Calculations on Li on Ca's site in Ba2CaAl2As4 (space group C2/m) (in the growth that favours it most) with r2SCAN+rVV10 with HSE06 band edges yield a formation energy for EF in the middle of the band gap of 1.02 eV.
In experiments on SnSe2 (P-3m1), the thermal conductivity is 6.9 W/(m K) (single crystal, in the basal plane, 300 K, laser flash) and the thermal conductivity is 0.9 W/(m K) (single crystal, along c, 300 K, laser flash). Calculations on 4H-stannic selenide (space group P6₃mc, hexagonal) (at a temperature of 300 K) with r2SCAN+rVV10 yield a lattice contribution to the thermal conductivity parallel to a of 9.7 W/(m K), a b-axis lattice thermal conductivity of 9.7 W/(m K) and a c-axis phonon thermal conductivity kph of 1.5 W/(m K).
Calculations on NiTeO₄ (space group Imma, orthorhombic) (at a temperature of 300 K) with r2SCAN+U yield a phonon frequency below which 50% of the heat is carried for a grain size of 100 nm of 84 1/cm and a phonon frequency below which 90% of the heat is carried for a grain size of 100 nm of 189 1/cm.
With evGW0@r2SCAN, we obtain for ordered Cd₀.₅Zn₀.₅Se₀.₇₅Te₀.₂₅ (space group C2, monoclinic) (+1% equibiaxial strain in (001), other strain components zero) a calculated bandgap of 1.7 eV.
Calculations on tetragonal LaBiOS₂ with r2SCAN+rVV10 yield a magnetization M of 0.0 Bohr magnetons per atom.
With r2SCAN+rVV10, we obtain for Ca2RuGa (space group R3m) a reflectivity (450 nm) of 60 %, a reflectivity (550 nm) of 60 %, a reflectivity (633 nm) of 57 % and a reflectivity (650 nm) of 57 %.
With DFT-r2SCAN, we obtain for KHo₂CuSe₄ (space group Cmcm, orthorhombic) a bulk modulus of 50 GPa.
Calculations on amorphous C₅₄H₄₆ (at.%, 1.783 g/cc) with r2SCAN+rVV10 (remark: a learned potential made the glass) yield a harmonic specific heat at 500 K of 1.75 kJ/(kg K) and a harmonic specific heat at 600 K of 2.02 kJ/(kg K).
Calculations on ThPt (space group Cmcm) with DFT-r2SCAN yield a L* value of 76, a color coordinate a* of 0.00, a b* of 13 and a CIELAB chroma C* of 13.
Calculations on the Pnma nickel monosilicide (001)/R-3m boron(01-12) interface with r2SCAN+rVV10 yield a shortest film–substrate distance of 2.04 Å and an interfacial dipole energy of 0.01 eV.
Calculations on OsRuFe₂P₈ (space group C2/m, monoclinic) (uniaxial strain ∥ [001]: +1%) with DFT-r2SCAN yield a lowest zone-center optical phonon frequency (negative if imaginary) of 126.7 1/cm.
Calculations on Lu₂BiGaS₆ (space group P2₁/m, monoclinic) with r2SCAN+rVV10 yield an unsigned quadrupole coupling constant (QCC) of Ga of 16.3 MHz and a frequency of the uppermost Ga NQR line of 8.92 MHz.
With optB88-vdW, we obtain for BaTeF₆ (space group C2/m, monoclinic) (remark: doubtful: it includes the strain energy of another functional's geometry) a ΔHf of -2.8 eV/atom.
With DFT-r2SCAN, we obtain for Y₃Co (space group C2/m, monoclinic) a ΔHf of 0.0 eV/atom.
With r2SCAN+rVV10, we obtain for LaMnRuO₆ (space group P312, trigonal) a calculated bandgap of 1.3 eV.
With r2SCAN+rVV10, we obtain for a neutral Se vacancy in PtSe2 (space group R-3m) (site 6c at 0 0 0.21, Se-rich) a defect formation energy without geometry optimisation of 2.26 eV and a ΔM_net of 0.0 Bohr magnetons.